First-principles data

tetragonal Cu4 Si2 Sr1 (I4/mcm) by DFT-r2SCAN => volume 15 A^3/atom
Ni2In-type MnPtGa by vdW-DF2 => volume 17 A^3/atom; vs measured: volume 15.08 Å³/atom (diffraction)
HfTi5C3 (P31m) by SG4 => volume 14 A^3/atom
C15H17O4P (P21) by r²SCAN+rVV10 => volume 9 A^3/atom
triclinic C10H7CuN7O (P-1) by r²SCAN+rVV10 => volume 11 A^3/atom
hexagonal B1 Ni4 Y1 (P6/mmm) by DFT-r2SCAN => volume 12 A^3/atom
wurtzite InP (P6_3mc) by DFT-PBEsol => volume 25 A^3/atom; vs measured: InP (F-43m): volume 25.41 Å³/atom (diffraction)
monoclinic C8H16Au2N8Zn (C2/m) by r²SCAN+rVV10 => volume 10 A^3/atom; vs measured: volume 10.98 Å³/atom (200 K, diffraction)
trigonal B2 In1 N4 Sc1 (P3m1) by vdW-DF => volume 11 A^3/atom
tetragonal Pd7 Tl1 (I4/mmm) by r²SCAN+SOC => volume 16 A^3/atom
tetragonal Al2 Co1 Mn1 Rh2 Ti2 (P-4m2) by DFT-r2SCAN => volume 14 A^3/atom
monoclinic H6 O16 S4 Zn1 (P2_1/c) by r²SCAN+rVV10 => volume 10 A^3/atom
monoclinic Ba1 O6 Sr1 Te1 Zn1 (Cm) by DFT-HSE06 => volume 13 A^3/atom
Mg2Ir3Ga (R-3m) by MS-PBEl => volume 16 A^3/atom
MgSe1−xSx (x = 0.622) (F-43m), random solid solution by r²SCAN+rVV10 => volume 24 A^3/atom
hexagonal Ni1 P1 (P6_3/mmc) by r²SCAN+rVV10 => volume 12 A^3/atom; vs measured: Ni1 P1 (Pbca): volume 12.72 Å³/atom (diffraction)
triclinic Cu1 O4 Se1 (P-1) by r²SCAN+U => volume 14 A^3/atom
trigonal Ge5 Sn1 (P3m1) by GFN1-xTB (tight binding) => volume 26 A^3/atom
Zr6Fe2Al (Immm) by DFT-r2SCAN => volume 20 A^3/atom
trigonal Ge2 Ni7 Si2 (P3m1) by SevenNet-l3i5 (machine-learned potential) => volume 12 A^3/atom
tetragonal Ge1 Ir2 Si1 Zr1 (I4mm) by DFT-r2SCAN => volume 16 A^3/atom
triclinic Li2 Mo1 Te3 (P-1) by DFT-r2SCAN => volume 26 A^3/atom
tetragonal Pt8 Zr1 (I4/mmm) by DFT-HSE06 => volume 16 A^3/atom
Ta2NbMo3 (P4/mmm) by HSEsol => volume 16 A^3/atom